DFT results

| compound | symmetry | system | theory | remark | result | experiment |
|---|---|---|---|---|---|---|
| YMg5Ir | Cmcm | - | r²SCAN | - | formation enthalpy -0.3 eV/atom | - |
| BeTe | F-43m | - | GGA-PBEsol | - | directionally averaged lattice thermal conductivity κ_L at 300 K 86.55 W m-1 K-1; κ_l,avg (300 K, no isotope scattering) 177.6 W m-1 K-1 | - |
| GaN | - | C substituting for N complexed with Sn substituting for Ga | r²SCAN | - | trap level E_t − E_v (1+/0) -0.10 eV | - |
| FeZr₂ | C2/m | - | r²SCAN | - | log-log slope of magnetic moment versus volume 2.70 | - |
| NbBi₃O₇ | P-1 | - | r²SCAN | - | modulus of rigidity 49.0 GPa; Young modulus 123 GPa; Poisson's ratio 0.26; theoretical density 8.43 g/cm³; modulus of hydrostatic compression 78.5 GPa; elastic anisotropy (universal index) 1.1 | - |
| YLaSbO₂ | I4mm | neutral Sb-site vacancy, calculated in a cell of 25 atoms | MVS | doubtful: the cell's symmetry or starting geometry may have kept it from a lower structure | electronic DOS in a window of about ±0.4 eV centered on the Fermi energy 0.216 states/eV per atom | - |
| Sc₃YS₆ | P2₁/m | - | r²SCAN | - | constant-volume specific heat capacity at 298 K 0.541 J g⁻¹ K⁻¹ | - |
| Zr₆N₅ | C2/m | - | r²SCAN | - | total e–ph coupling constant 0.58; percentage of the electron-phonon coupling constant λ from the three lowest branches 14 %; T_c 4.3 K; anisotropic T_c 4.6 K; McMillan T_c 4.9 K; T_c^AD 5.0 K | - |
| a-Te₅₅Sb₄₅ | - | - | r²SCAN+rVV10 | a learned potential made the glass; its conductivities tend to be high | minimum thermal conductivity at 300 K (Cahill-Pohl model) 0.23 W m-1 K-1; Cahill minimum lattice thermal conductivity κ_min at high temperature 0.23 W m-1 K-1; longitudinal acoustic (LA) sound velocity v_LA 2.20 km s⁻¹; transverse sound velocity 1.17 km s⁻¹ | - |
| Pm-3m BaSnO₃(110)/Pnma GeS(001) interface | - | - | r²SCAN+rVV10 with HSE06 band edges | - | valence band offset ΔE_v (positive if lower in the substrate) -2.53 eV; conduction band offset ΔE_c (positive if lower in the substrate) -1.64 eV | - |
| VF₄ | Pnnm | - | r²SCAN+U+rVV10 shifted to the HSE06 gap | - | direct optical absorption onset E_onset at 1 μm⁻¹ 3.55 eV; calculated energy difference ΔE (absorption onset minus band gap) 0.15 eV; direct optical absorption onset E_onset at 10 μm⁻¹ 5.49 eV; optical absorption coefficient for vertical transitions at a wavelength of 589 nm 0.00 per μm; ideal solar cell efficiency η (thickness L = 0.5 μm, direct absorption) 0.6 % | - |
| As₂SeS₂(01-18) | R-3m | - | r²SCAN+rVV10 | perhaps lowered by a distortion | surface energy per unit area 0.2 J m⁻² | - |
| ZrLa₃K₃O₈ | R-3m | - | r²SCAN | - | in-plane (ab) hole effective mass 1.4 m0; c-axis hole effective mass 8.1 m0 | - |
| Sr3YRhO6 | R-3c | - | r²SCAN | - | orientation-averaged linear expansion coefficient α(300 K) 11.2 ×10⁻⁶ K⁻¹; average linear thermal expansion coefficient between 300 and 1000 K 12.4 ×10⁻⁶ K⁻¹; fully quasi-harmonic thermal expansion coefficient at 300 K 11.9 ×10⁻⁶ K⁻¹; mode-averaged Grüneisen parameter ⟨γ⟩ at T = 300 K 1.59; thermal pressure coefficient at 300 K 3.8 MPa/K; ZPE-induced relative change in equilibrium volume 0.71 % of volume | - |
| Sr2Ge2Se5 | P21/c | As on Se's site, site 4e at 0.1 0.09 0.94, in the growth that favours it most | r²SCAN+rVV10 with HSE06 band edges | further charges may be stable | E_form (E_F at midgap) 0.93 eV | - |
| W2Ga5 | P4/mbm | (100) surface, ending in half a plane of Ga over Ga and Ga and, on the other side, ending in half a plane of Ga over W | r²SCAN | - | mean surface excess energy per unit area 1.45 J m⁻²; average tensile surface stress (τ_11 + τ_22)/2 2.7 N/m | - |
| yavapaiite-type BaGeP2O8 | C2/m | - | LDA | - | V/N 12 Å³ per atom | volume = 12.95 Å³/atom (293 K, diffraction) |
| GaZnNi₂Pd₂Hf₂ | P-4m2 | SL with (m, n) = (1, 1) | OFR2 | - | V/N 15 Å³ per atom | - |
| Ga₃Ni₂Ca | Cmcm | - | r²SCAN | - | modulus of rigidity 45.6 GPa; Young modulus 118 GPa; Poisson's ratio 0.30; theoretical density 6.28 g/cm³; modulus of hydrostatic compression 93.0 GPa; elastic anisotropy (universal index) 0.58 | - |
| In2AlSe4 | I-4 | +0.75% biaxial strain in the (001) plane | r²SCAN | - | lattice constant a 6.182 Å; length of lattice vector c 10.77 Å; theoretical density 4.619 g/cm³; average nearest-neighbor distance ⟨d_NN⟩ 2.491 Å; smallest first-neighbour distance of indium 2.608 Å; longest center-to-vertex distance in the In coordination polyhedron 2.834 Å | - |
| CoIrMoW | Pmmm | same cell size and shape as WMoIrPt | r²SCAN | - | electronic DOS in a window of about ±0.2 eV centered on the Fermi energy 0.693 states/eV per atom; Fermi velocity averaged over the Fermi surface 4.716 10⁵ m/s; spin polarization around the Fermi energy -26.73 %; maximum local spin moment 1.200 μ_B | - |
| Bi₂ScSbSe₆ | Cm | 2D slab, 2-layer | r²SCAN-L | doubtful | surface electron affinity χ 5.1 eV | - |
| ordered LaIn₀.₂Al₀.₈ | P4/mmm | - | r²SCAN | - | dip position in the reflection spectrum 580 nm; R at the reflectance dip 54 % | - |
| C₁₇H₁₅CdNO₆ | C2/c | H-site vacancy, at (0.14, 0.41, 0.91), Wyckoff 8f | HSE | - | trap level E_t − E_v (1+/0) 1.66 eV; trap depth E_c − E_t (1+/0) 2.62 eV | - |
| TaTlS₃ | Pnma | interstitial H, under the most favorable growth conditions for the defect | r²SCAN with HSE06 band edges | - | E_form (E_F at midgap) 0.44 eV | - |
| Ni12Ge3Sb | P4/mmm | - | r²SCAN | - | density of states at the Fermi level 0.33 per eV per atom | - |
| C2H5IN6PbS | P21/c | - | r²SCAN+rVV10 | - | C44 4.0 GPa; C55 9.1 GPa; C66 7.7 GPa; C15 -5.5 GPa; C25 -1.8 GPa; C35 3.8 GPa | - |
| RhNi₄Mg | F-43m | - | r²SCAN | - | Ni 3d electron count per atom (filled states) 8.9; occupied Ni 3d band centre relative to E_F -2.11 eV; Rh 4d electron count per atom (filled states) 8.5; occupied Rh 4d band centre relative to E_F -2.41 eV | - |
| BiAgGe₂Se₆ | C2/c | - | r²SCAN+rVV10 | - | centre of gravity of the occupied Ge 4s states with respect to the top of the valence band -9.95 eV; Ge 4p electron count per atom (filled states) 2.2; Se 4p electron count per atom (filled states) 4.5; centre of gravity of the occupied Se 4p states with respect to the top of the valence band -2.74 eV | - |
| RhSr₂SbO₆ | P2₁/c | interstitial H, under the most favorable growth conditions for the defect | r²SCAN with HSE06 band edges | - | E_form (E_F at midgap) 1.06 eV | - |
| CoSi | P21/c | - | r²SCAN | - | formation enthalpy -0.4 eV/atom | CoSi (P213): formation enthalpy = -100 kJ/mol, or -0.52 eV/atom (298 K) |
| Ag₄Pd₂Sc₃ | C2/c | - | r²SCAN | - | mean Bader charge on scandium atoms 1.59 e; mean Bader charge on palladium atoms -1.01 e; mean Bader charge on silver atoms -0.68 e | - |